DFT results

Formula & Space group & System & experimental value & Method & Remark & Result \\
\hline
SnAs2O6F2 & P-3m1 & - & - & DD-RSH-CAM & - & calculated smallest direct gap 7.098 eV \\
CsTlPdCl4 & Pmmm & - & - & r2SCAN+rVV10 shifted to the HSE06 gap & - & direct-transition absorption onset at α = 1 × 10⁴ cm⁻¹ 4.21 eV; calculated onset energy in excess of the band gap Eg 1.43 eV; direct-transition absorption onset at α = 10 × 10⁴ cm⁻¹ 4.54 eV; absorption coefficient at 589 nm from direct transitions 0.00 per μm; maximum theoretical PV efficiency for a 0.5-micrometer-thick absorber (direct absorption only) 0.6 % \\
WNi3P5 & Pmn2_1, no. 31 & - & - & r2SCAN+rVV10 & - & V/N 13.2 Å3/atom \\
TiMnRhSi & F-43m, no. 216 & - & - & r2SCAN shifted to the HSE06 gap & - & RI (long-wavelength limit) 4.47; ε_inf 20.0; real part of the complex refractive index at 589 nm 5.63; direct-transition absorption onset at α = 1 × 10⁴ cm⁻¹ 1.78 eV; calculated onset energy in excess of the band gap Eg 0.43 eV; direct-transition absorption onset at α = 10 × 10⁴ cm⁻¹ 2.21 eV \\
Y4Mg3Ir & P4/mmm & - & - & r2SCAN meta-GGA & - & color coordinate L* 75; CIE a* 3; b* value 1; C* (CIELAB color) 3 \\
SnTaNbS5O & Cm, no. 8 & - & - & r2SCAN meta-GGA & - & nearest-neighbor distance averaged over O atoms 1.946 angstrom; nearest-neighbor distance averaged over S atoms 2.330 angstrom \\
ScInTe3 & Cmc2_1, no. 36 & at 300 K & - & r2SCAN+rVV10 & - & κ_lat (a axis) 4.1 W/m·K; lattice thermal conductivity along the b axis 0.64 W/m·K; phonon thermal conductivity parallel to c 2.9 W/m·K \\
HfZr2Pt2NiAl3 & Imm2, no. 44 & - & - & SevenNet-l3i5 (machine-learned potential) & - & V/N 17.2 Å3/atom \\
Rb2HgO2 & I4/mmm, no. 139 & - & - & r2SCAN meta-GGA & - & NN Hg–O separation 1.97 angstrom; NN Rb–O separation 2.77 angstrom \\
Ca2W2N5 & C2/m, no. 12 & - & - & r2SCAN meta-GGA & - & formation energy per atom -0.94 eV per atom \\
Ba4CdRu3O12 & C2/m, no. 12 & - & - & r2SCAN meta-GGA & - & mh* (∥ c) 4.7 m_0; b-axis hole mass mh,b 16 m_0 \\
CaF2 & Fm-3m & - & static permittivity = 6.8 (at 300 K, by the method of substitution, on single crystals) & PBE0 & - & total (electronic + ionic) dielectric constant 7.6 \\
TiO2 & C2/m & - & TiO2 (phase not stated): refractive index = 2.75 (at 488 nm, in the basal plane) & r2SCAN shifted to the HSE06 gap & - & refractive index along c* at a wavelength of 589 nm 2.31; refractive index n along [100] at λ = 589 nm 2.44; nb(589 nm) 2.58 \\
LiBi2NbO6 & R3, no. 146 & R3 order with 71% unlike pairs & - & r2SCAN meta-GGA & doubtful: a label or description may not fit the structure that was computed & V/N 13.3 Å3/atom \\
CdGe2O5 & P-1, no. 2 & - & - & r2SCAN meta-GGA & - & per-atom electron population of the occupied O(2p) states 5.1; mean energy of the filled oxygen 2p states measured from the valence band edge -2.74 eV \\
W3MoS5Te3 & P3m1 & Bi substituting for Te (site 1 of 3), 1 in 9 & - & r2SCAN+rVV10 & - & unit-cell parameter a 3.283 angstrom; c 26.52 angstrom; average distance from the dopant site to its 3 nearest neighbors 2.895 angstrom; volumetric strain based on volume per atom 0.016 % \\
ScHfPdPt & F-43m, no. 216 & - & - & r2SCAN meta-GGA & - & R at λ = 450 nm 16 %; R at λ = 550 nm 49 %; R at λ = 633 nm 62 %; R at λ = 650 nm 63 % \\
calcium pyrotantalate(0 1 0) & C2/m, no. 12 & outermost layer Ca, subsurface 2 O & - & r2SCAN meta-GGA & - & E_surf 0.86 J/m2 \\
CrMn4SiB2 & I4/mcm & - & CrMn4SiB2 (alloy, I4/mcm): saturation moment per atom = 0.641 μB (5 K, SQUID magnetometry at 7 T) & r2SCAN meta-GGA & - & net spin moment 1.12 Bohr magnetons per atom \\
Sr3Ge2Si2 & Immm, no. 71 & - & - & r2SCAN meta-GGA & metallic, and in good metals electrons carry most of the heat & K/μ 1.44; longitudinal wave speed cL 4.66 km s⁻¹; vt 2.80 km s⁻¹; mean sound speed 3.10 km s⁻¹; Debye temp. 310 K; lower limit of lattice thermal conductivity 0.65 W/m·K \\
CsSrBi & P4/nmm, no. 129 & - & - & r2SCAN shifted to the HSE06 gap+SOC & - & calculated onset energy in excess of the band gap Eg 0.41 eV; direct-transition absorption onset at α = 10 × 10⁴ cm⁻¹ 1.95 eV; absorption coefficient at 589 nm from direct transitions 14 per μm; maximum theoretical PV efficiency for a 0.5-micrometer-thick absorber (direct absorption only) 21.6 % \\
hafnium monofluoride & Fm-3m, no. 225 & - & - & r2SCAN meta-GGA & - & density ρ 11.40 g/cc; E_coh 4.75 eV per atom; density of states at the Fermi level 0.647 per eV per atom \\
Y4W2Si3C3 & C2/c & - & - & r2SCAN meta-GGA & - & NN W–C separation 2.12 angstrom; Si–Si nearest-neighbor distance 2.41 angstrom; NN Y–C separation 2.45 angstrom \\
BaMgAsH & P4/nmm, no. 129 & - & - & BEEF-vdW & without LO-TO splitting & ω_max(Γ) 792 cm^-1 \\
C12H18MnO14S2 & P-1, no. 2 & - & - & r2SCAN+U+rVV10 & - & magnitude of CQ(S) 25.6 MHz; highest nuclear quadrupole resonance frequency of sulfur 12.9 MHz \\
V2OF5 & P1 & - & - & HSE06 hybrid DFT & - & calculated lowest direct bandgap 2.70 eV \\
In in place of Si at the interface of Ag(111) on Si(111) & - & 1.95×10¹⁴ per cm² & - & HSE06 hybrid DFT & another sort of site lies lower; a lone dopant may differ; an idealized interface; the same calculation in r2SCAN failed its lab check & dopant segregation energy (interface minus Si bulk) -0.69 eV; dopant-induced shift of the electron Schottky barrier -0.04 eV \\
C12F8N4S2 & C2/m, no. 12 & - & - & r2SCAN+rVV10 & - & calculated energy band gap 0.49 eV \\
BeZnSe2 & Pmc2_1, no. 26 & - & - & DFT (PBEsol) & - & formation energy per atom -0.72 eV per atom \\
SrZn2F6 & C2/m & (010) surface, ending in SrZn2F6 over SrZn2F6, from the bulk band edges & - & HSE06 hybrid DFT & - & E_vac − E_CBM 1.94 eV \\
Sr2FeO3H & Immm, no. 71 & - & - & SevenNet-l3i5 (machine-learned potential) & - & modulus of rigidity (Hill average) 56.89 GPa; VRH Young's modulus 147.2 GPa; isotropic Poisson ratio (VRH) 0.293; polycrystalline longitudinal sound velocity 6.281 km s⁻¹; polycrystalline transverse sound velocity 3.396 km s⁻¹; Debye temperature derived from elastic moduli 474.3 K \\
CaMgAu & P-62m, no. 189 & - & - & r2SCAN meta-GGA & - & formation energy per atom -0.67 eV per atom \\